[r²SCAN] HfZr5N6 (space group C2/m): formation energy from the elements = -1.93 eV/atom
[r²SCAN] Fe–Cr–B metallic glass (63 at.% Fe, 27 at.% Cr and 10 at.% B) (remark: a learned potential made the glass; this method failed its lab check): phononic thermal conductivity k_ph at room temperature = 0.96 W/(m·K)
[PBEsol+DMFT] Ag4Co (space group Ibam): maximum long-time d-shell magnetic moment in the paramagnetic phase = 1.412 μB, maximum instantaneous local moment of a d shell = 1.746 μB, ratio of the quasiparticle effective mass to the band mass = 5.143
[r2SCAN with HSE06 band edges] K3ErSi3O8(OH)2 (space group Pnma), substitutional F on the O site (F_{O}), growth environment most conducive to this defect, lattice site 4c (0.3, 0.25, 0.84): E_form (E_F at midgap) = 1.08 eV
[HSE06 + SOC] wurtzite AlAs (space group P63mc), holes: S (300 K, doping 1e+18 cm⁻³) = 432 μV K⁻¹, S (300 K, doping 1e+19 cm⁻³) = 249 μV K⁻¹, S (300 K, doping 1e+20 cm⁻³) = 117 μV K⁻¹, S (300 K, doping 1e+21 cm⁻³) = 37 μV K⁻¹
[r²SCAN] Sr2ScO4 (space group I4/mmm): Curie temperature (Tc) = 214 K, mean-field ordering temperature = 303 K, Curie–Weiss temperature = 292 K, energy span of the magnon dispersion = 1090 meV
[HSE] a-SiNO (atomic ratio Si:N:O = 40:40:20), substitutional Pt on the Si site (Pt_{Si}), site-to-site average (remark: this method missed its lab check in oxides; a learned potential made the glass): vertical charge transition level above the VBM, charge -2 to -1 = 1.44 eV, energy separation from the vertical -2 → -1 level up to the conduction band edge = 3.15 eV
[r²SCAN] Cu3Sn (space group P63/mmc), neutral Cu vacancy, Cu-rich: energy of formation with atoms fixed at their unrelaxed positions = 0.46 eV, net magnetic moment change Δμ = 0.0 μB
[r2SCAN + SOC] La2CuAlS5 (space group Cmc21), holes: S (600 K, doping 1e+18 cm⁻³) = 634 μV K⁻¹, S (600 K, doping 1e+19 cm⁻³) = 436 μV K⁻¹, S (600 K, doping 1e+20 cm⁻³) = 248 μV K⁻¹, S (600 K, doping 1e+21 cm⁻³) = 110 μV K⁻¹
[r2SCAN+rVV10 with HSE06 band edges] BaAl2Te4 (space group P4/nbm), F on Te's site: number of singly occupied orbitals in the +1 charge state = 0.00, number of singly occupied orbitals in the 0 charge state = 1, number of singly occupied orbitals in the -1 charge state = 0.00
[r²SCAN] CeRh2Sn (space group Amm2): minimum Ce–Rh interatomic distance = 2.53 Å, minimum Rh–Sn interatomic distance = 2.72 Å
[r²SCAN] Bi4O4Se3 (space group Amm2): formation energy from the elements = -0.90 eV/atom
[r2SCAN+U+rVV10] NiCo5O12 (space group P-1): K/G = 1.75, longitudinal speed of sound = 5.28 km/s, speed of sound (transverse waves) = 3.01 km/s, average elastic wave velocity v_m = 3.34 km/s, Debye temperature θ_D = 464 K, minimum lattice thermal conductivity κ_min = 1.4 W/(m·K)
[r²SCAN] BaNiO3 (space group P63mc), uniaxial strain ε = +2.4% along [1-100] (remark: doubtful): energy relative to the unstrained structure = 3.250 meV/atom, applied uniaxial stress (σ > 0 for tension) = 3.217 GPa
[HSEsol] Sc2InN3 (space group Immm): calculated band-gap energy = 2.17 eV
[HSE] ZrSnF6 (space group P2/c), (001) facet, terminated by F over F and F, from the bulk band edges: surface ionization potential (IP) = 8.42 eV
[r²SCAN] NiAs-type PtSn, neutral Sn vacancy (V_{Sn}), Sn-rich: energy of formation with atoms fixed at their unrelaxed positions = 2.56 eV, net magnetic moment change Δμ = 0.0 μB
[r²SCAN] ScTa/a-HfO2 interface (remark: a learned potential made the glass): vacuum work function of the separated metal slab = 3.14 eV, work of adhesion W_ad for rigid separation = 3.68 J m⁻²
[r²SCAN] HfCoNi2 (space group P4/mmm): interband part of Im ε(ω) at a photon energy of 3 eV = 24, interband part of Im ε(ω) at a photon energy of 5 eV = 9.0
[r2SCAN+rVV10 with HSE06 band edges] Zn(0001) contact to ML ZrS2 (remark: this method failed a lab check: a barrier's change between two contacts, against spectra): Schottky barrier to the conduction band = 0.317 eV, Schottky barrier to the valence band = 1.669 eV
[r2SCAN+rVV10] Rb2NaAmBr6 (space group Fm-3m): local magnetic moment on Am = 5.82 μB
[r²SCAN] FeF3 (space group I41/amd), Pb substituting for Fe, 1 in 8 (remark: doubtful: two programs disagree under PBEsol): average distance from the dopant site to its 6 nearest neighbors = 2.223 Å, change in average atomic volume = 5.709 %
[r2SCAN + SOC] Ba6Sc2W3O18 (space group R-3m), holes: S (600 K, doping 1e+18 cm⁻³) = 838 μV K⁻¹, S (600 K, doping 1e+19 cm⁻³) = 640 μV K⁻¹, S (600 K, doping 1e+20 cm⁻³) = 441 μV K⁻¹, S (600 K, doping 1e+21 cm⁻³) = 243 μV K⁻¹
[strained cells' stresses (r2SCAN+U)] AgCu3O2 (space group I4132), temperature: 600, bands: hse06, carriers: holes, doping: 19: longitudinal elastic constant c_l (input to AMSET) = 111 GPa
[r2SCAN+U] LiAg2CuCl6 (space group P1): E above hull = 42 meV/atom, volumetric mass density = 3.78 g/cm^3
[r2SCAN+rVV10] Ag2AlGeSe4 (space group I-4): bulk resistivity times mean free path along the axis where the product is largest = 108 ×10⁻¹⁶ Ω m², current spin polarization = -21 %
[PBEsol, with HSE06's band energies] LiSrP (space group P63/mmc): electron weighted mobility μ_w (mobility × DOS mass^(3/2)) = 76 cm² V⁻¹ s⁻¹, μ_e ∥ c in a uniaxial crystal = 28 cm² V⁻¹ s⁻¹, electron valley factor = 4.7
[r²SCAN] Y2CuSn6 (space group Cmmm): spectral reflectance R(λ) at 450 nm = 62 %, spectral reflectance R(λ) at 550 nm = 63 %, spectral reflectance R(λ) at 633 nm = 65 %, spectral reflectance R(λ) at 650 nm = 66 %
[r2SCAN+rVV10] CdInSbTe (space group R3m), at 600 K: κ_L ∥ a (within one 100 nm grain) = 1.5 W/(m·K), single-grain lattice thermal conductivity κ_l (b axis, 100 nm grain) = 1.5 W/(m·K), lattice contribution to the thermal conductivity along c within one grain of size 100 nm = 1.3 W/(m·K)
[r2SCAN+rVV10] Rb2Tl2S3 (space group C2/m): electron effective mass along the b axis = 0.47 m_e, electron effective mass along a direction 20° from the reciprocal axis c* = 0.55 m_e, m_e* along [10−1] = 1.4 m_e
[r²SCAN] Ba3CaNb2O9 (space group P-3m1): electron band mass = 1.00 m_e
[sX-LDA] SnS2 (space group I-42d), (110) facet, 8.1 Å thick layer: calculated minimum direct energy gap = 2.299 eV [experiment: bulk SnS2 (P-3m1): smallest direct gap 2.88 eV (optical measurement)]